DFT results

Measurements on IrNb3 (Pm-3n) find a Debye temperature of 409 K (A15). When IrNb3 (#223) is calculated with PET-OMAD-S (machine-learned potential), the longitudinal acoustic velocity (polycrystalline average) is 5.227 km s⁻¹, the shear sound speed (polycrystalline) is 2.700 km s⁻¹ and the Debye temperature (elastic) is 352.0 K. In experiments on CdSe (F-43m), the electron mass is 0.119 m_e (film, doped, 10.5 nm, 4.2 K, cyclotron resonance). We ran SCAN on cubic cadmium(II) selenide (#216) and found that its conduction-band effective mass is 0.08 m_0. When CdTe (F-43m) is measured, the formation enthalpy is -92.47 kJ/mol. When cadmium(II) telluride is calculated with r2SCAN+D4, the formation energy is -0.55 eV/atom. When O6PdPt2Rh (#65) is calculated with r2SCAN meta-GGA, the density is 10.11 g/cm3, the energy relative to competing phases is 114 meV/atom and the cohesive energy is 4.38 eV/atom.